DFT results

r2SCAN+U run on Mg6ZnVO8 in No. 123 finished: electron effective mass m* = 0.38 m_0
vdW-DF-cx run on InGaP2 in No. 156, +1.5% biaxial strain in the (0001) plane finished: electron effective mass m* = 0.08 m_0 [experimental value: InGaP2 (alloy, F-43m): electron mass = 0.092 m_e (film, optically detected cyclotron resonance)]
r2SCAN run on RbSe3Br in No. 160 (remark: doubtful) finished: electron effective mass m* = 1.90 m_0
PBEsol run on ZnP2 in I4122 finished: electron effective mass m* = 0.26 m_0
r2SCAN run on NiCr2S4 in No. 12 finished: electron effective mass m* = 1.60 m_0
r2SCAN+rVV10 run on RbCeZnTe3 in No. 63 finished: electron effective mass m* = 17.00 m_0
HSE06 run on CaIn2SrCl6 in No. 146 finished: electron effective mass m* = 0.77 m_0
r2SCAN+U run on BaMnNpO5 in No. 15 finished: electron effective mass m* = 2.30 m_0
r2SCAN run on Ca4Ti3O10 in I4/mmm finished: electron effective mass m* = 0.66 m_0
TASK run on CaSiPAs in I212121 (remark: doubtful) finished: electron effective mass m* = 0.56 m_0
r2SCAN+rVV10 run on Sr4Te3S in No. 13 finished: electron effective mass m* = 0.38 m_0
TASK run on AlO in No. 44, -3% biaxial strain in the (010) plane, other dimensions held (remark: doubtful) finished: electron effective mass m* = 0.57 m_0
PBEsol run on Rb3Cr3Se2S4 in No. 1 (remark: doubtful) finished: electron effective mass m* = 0.47 m_0
HSE06+D3(BJ) run on C7H5IO2 in No. 4 finished: electron effective mass m* = 3.72 m_0
PBEsol run on Sr2Ca2PBiO in No. 107 finished: electron effective mass m* = 0.19 m_0
r2SCAN run on Bi3VO7 in No. 2 finished: electron effective mass m* = 5.90 m_0
PBEsol run on TaPtTl in F-43m finished: electron effective mass m* = 0.70 m_0
r2SCAN+rVV10 run on BaSr3O4 in No. 65 (remark: doubtful) finished: electron effective mass m* = 0.52 m_0
r2SCAN+rVV10 run on AsOF3 in P1 finished: electron effective mass m* = 0.73 m_0
r2SCAN+rVV10 run on FeGeOSe in No. 29 finished: electron effective mass m* = 4.20 m_0
LDA run on TaNb3N4O4 in No. 8 finished: electron effective mass m* = 0.77 m_0
HSE06+D3(BJ) run on Zn2SiGeSe6 in No. 146 (remark: doubtful) finished: electron effective mass m* = 0.34 m_0
r2SCAN+U run on K3AgNi2F9 in No. 12 finished: electron effective mass m* = 1.60 m_0
rev-vdW-DF2 run on C5N4 in R3c, +4.5% shear strain between [1-100] and [11-20] (remark: doubtful) finished: electron effective mass m* = 2.17 m_0
r2SCAN+rVV10 run on SrAg2GeS4 in No. 31 finished: electron effective mass m* = 0.24 m_0
PBEsol run on BaSrScNbO6 in No. 146 (remark: doubtful: two programs disagree under PBEsol) finished: electron effective mass m* = 0.68 m_0
r2SCAN run on YAcO2S in No. 99 finished: electron effective mass m* = 0.93 m_0
r2SCAN run on BiCmV2O8 in No. 119 finished: electron effective mass m* = 1.50 m_0
r2SCAN run on BeZn4Se3Te2 in Imm2 finished: electron effective mass m* = 0.15 m_0
r2SCAN+rVV10 run on IrH2Cl6 in No. 15 finished: electron effective mass m* = 17.00 m_0
HSE06 run on AlGa3N4 in No. 38 finished: electron effective mass m* = 0.24 m_0
r2SCAN+D3(BJ) run on In5BiSe9 in No. 8 finished: electron effective mass m* = 0.40 m_0